Calculated properties

## Mn2P5O15 (space group P2/c, No. 13)
HSE06 hybrid DFT results
largest sphere-integrated Mn moment magnitude: 3.78 Bohr magnetons

## ordered Sr0.5Ca0.5S (space group P4/nmm, No. 129)
r²SCAN+rVV10 results
K_0: 58 GPa

## CdNaCl3 (space group Pnma, No. 62)
an optimally tuned hybrid with spin-orbit coupling results
computed energy gap: 6.65 eV

## Pmc2_1 ScAlN2(100) [wurtzite (11-20)]/I-42d AgInTe2(110) interface
r²SCAN+rVV10 results
work of separation per unit area: 0.735 J/m2
minimum distance across the interface d_min: 2.13 angstrom
interfacial dipole energy: -1.99 eV

## PtPd2MnO6 (space group Cmmm, No. 65)
OFR2 results
net magnetic moment μ: 0.37 μB/atom

## C4H12I5N (space group C2/c)
HSE06 hybrid DFT results
computed energy gap: 1.94 eV

## Al6N5P (space group P31m, No. 157), +2.4% biaxial strain parallel to (0001)
DFT (PBEsol) results
wavenumber of the lowest-lying optical phonon at the Brillouin zone centre (negative if imaginary): 200.0 1/cm
directionally averaged lattice thermal conductivity κ_L at room temperature: 49.30 W m-1 K-1
κ_L (⊥ c, 300 K): 45.60 W m-1 K-1
c-axis phonon thermal conductivity κ_ph at room temperature: 56.69 W m-1 K-1
isotropic average of the lattice thermal conductivity tensor at room temperature in the absence of isotopic disorder: 49.31 W m-1 K-1

## YSbS3 (space group P21/m)
r2SCAN meta-GGA results
computed largest energy gap near the Fermi level: 1.008 eV
computed gap between the highest occupied and lowest unoccupied levels: 1.008 eV

## ZnFeSr2O6 (space group Fm-3m, No. 225)
r2SCAN meta-GGA results
mean density of states in a window of roughly ±0.2 eV centred on E_F: 0.417 states/eV per atom
degree of spin polarisation around E_F: -92.75 %

## ordered Rb0.5K0.5NO3 (space group C2/c, No. 15)
r2SCAN meta-GGA results
average on-site force constant of Rb: 35 N/m
average on-site force constant of K: 40 N/m
average on-site force constant of N: 937 N/m
average on-site force constant of O: 369 N/m

## SnInIrCa (space group C2/m, No. 12)
r2SCAN meta-GGA results
heat of formation: -0.60 eV atom⁻¹

## Pt3Rh4 (space group Imm2, No. 44)
r2SCAN meta-GGA results
computed electronic band gap E_g with SOC included: 0.00 eV

## In2ZnPt9 (space group P4/mmm, No. 123)
r2SCAN meta-GGA results
elastic modulus c11: 289 GPa
elastic modulus c12: 194 GPa
elastic modulus c13: 192 GPa
elastic modulus c33: 287 GPa
elastic modulus c44: 89.3 GPa
elastic modulus c66: 91.1 GPa

## NiB (space group Cmcm)
r2SCAN meta-GGA results
heat of formation: -0.24 eV atom⁻¹
measured: formation enthalpy = -46 kJ/mol, or -0.2384 eV/atom (quoted from thermochemical reference data)

## Zr3Sc2S5 (space group P-6m2, No. 187)
r²SCAN+rVV10 results
volume: 17.7 Å3/atom

## HfAc2Tl2S6 (space group C2/m, No. 12)
r²SCAN+rVV10 results
nearest-neighbour bond length d(Hf–S): 2.58 angstrom
nearest-neighbour bond length d(Ac–S): 2.95 angstrom
nearest-neighbour bond length d(Tl–S): 3.11 angstrom